First-principles data

## La2PoO2 (#139)
HSE06 results
computed minimum direct band gap: 2.59 eV

## 3R-WSe2
HSE06@PBE results
computed direct band gap: 2.107 eV
experiment: WSe2 (2H, P63/mmc): smallest direct gap 1.71 eV (77 K, A exciton transition energy, exciton binding not added)

## Ni7Si4P8 (C2/m)
PBE results
V/N: 14 Å³/atom

## NaLiH2 (#166)
r2SCAN results
computed VBM–CBM gap: 4.7 eV

## AlBP2 (#156)
PBEsol results
remark: doubtful
mean high-frequency relative permittivity: 10.13
directionally averaged long-wavelength refractive index: 3.183

## As2NH3I4 (P1)
r²SCAN+D4 results
net magnetic moment μ: 0.0 Bohr magnetons per atom

## K4CdBr6 (#229)
HSE06 results
computed VBM–CBM gap: 4.1 eV

## ZrWC (#156)
PBE results
E_form: -0.4 eV per atom

## KGaSnO4 (P21/m)
r2SCAN results
E_form: -1.9 eV per atom

## ReSi (#221)
r2SCAN results
net magnetic moment μ: 0.0 Bohr magnetons per atom

## Cs2PtF6 (#164)
r2SCAN results
E_form: -2.4 eV per atom

## PdPtCu (#107)
r2SCAN results
crystallographic density Dx: 14.50 g cm⁻³
E_hull (compound itself excluded from the hull): 17 meV atom⁻¹
atomisation energy per atom: 4.66 eV per atom
DOS at EF: 1.15 per eV per atom

## ZnBeGe2N4 (I-4)
r²SCAN+rVV10 results
V/N: 10 Å³/atom

## ZnSiN2 (#166), biaxially strained by -1% in the (11-20) plane
PBEsol results
polycrystalline longitudinal sound velocity: 8.722 km/s
transverse elastic wave velocity in the polycrystal: 4.816 km/s
Debye temperature from elastic wave velocities: 786.0 K

## TaNbGe2 (#187)
PBEsol results
E_form: 0.3 eV per atom

## RhPtAg2Cd4 (#123)
r²SCAN+rVV10 results
V/N: 17 Å³/atom

## sulvanite Cu3NbS4 (#215)
r2SCAN results
crystallographic density Dx: 4.14 g cm⁻³
E_hull (compound itself excluded from the hull): -70 meV atom⁻¹
atomisation energy per atom: 4.46 eV per atom

## YMgCo2 (#51)
r2SCAN results
maximum local moment m_max: 1.88 Bohr magnetons
μ_0M_s: 0.51 T
magnitude of the spin polarization at the Fermi level: 21 %
ferromagnetic stabilization energy relative to the lowest competing magnetic order: 6 meV per magnetic atom

## AlMoO4 (#12)
LDA results
high-frequency dielectric constant ε∞: 6.59
min ω_opt(Γ): 145 cm⁻¹
max. Gamma-point phonon frequency (incl. LO/TO splitting): 895 cm⁻¹
total bandwidth of hyperbolic dispersion: 609 cm⁻¹

## CuNiF6 (#14)
r²SCAN+U results
computed VBM–CBM gap: 0.8 eV

## Se3Br2 (#5)
r²SCAN+rVV10 results
crystallographic density Dx: 4.49 g cm⁻³
E_hull (compound itself excluded from the hull): 58 meV atom⁻¹
atomisation energy per atom: 2.23 eV per atom

## Sc3AlO6 (#8)
PBE results
hole effective mass mh* harmonically averaged over directions: 2.362 m_e

## TaWC (#156), fixed TaNbC cell
PET-OMAD-S (machine-learned potential) results
lowest optical-branch frequency at the BZ center (negative for an imaginary mode): 103.1 cm⁻¹

## ScInN2 (#156)
revTPSS results
electron band mass: 0.17 m_e

## fluorite-type PtAl2 (#225), at 1.5 GPa
AM05 results
remark: without LO-TO splitting
highest phonon wavenumber at q = 0 (without LO–TO splitting): 311 cm⁻¹

## Rb4BaU3O12 (#42), NSP calculation
r²SCAN+rVV10 results
E_form: -3.0 eV per atom

## LiSc2CoC4 (#71)
r2SCAN results
crystallographic density Dx: 4.01 g cm⁻³
atomisation energy per atom: 5.87 eV per atom
DOS at EF: 0.242 per eV per atom

## Y2Hf4O11 (#5)
PBE results
net magnetic moment μ: 0.0 Bohr magnetons per atom

## zinc-blende BeSe (F-43m), -0.75% biaxial strain in the (001) plane
PBEsol results
Poisson's ratio (Voigt–Reuss–Hill average): 0.231
polycrystalline longitudinal sound velocity: 5.976 km/s
transverse elastic wave velocity in the polycrystal: 3.536 km/s
Debye temperature from elastic wave velocities: 456.6 K

## α-Sc
PBEsol results
cell length a: 3.277 angstrom
lattice parameter c: 5.082 angstrom
crystallographic density Dx: 3.159 g cm⁻³
mean nearest-neighbor separation: 3.168 angstrom
shortest Sc nearest-neighbour distance: 3.168 angstrom
distance from Sc to its farthest first-shell neighbor: 3.277 angstrom
experiment: a = 3.308, c = 5.267 Å (close-packed hexagonal), density 2.99 g/cm³ (hexagonal, 298 K)

## LaBS3 (#33)
HSEsol results
V/N: 20 Å³/atom

## hcp Ge (P63/mmc)
r2SCAN results
V/N: 19 Å³/atom
experiment: Ge (Fd-3m): volume 22.63 Å³/atom (diffraction)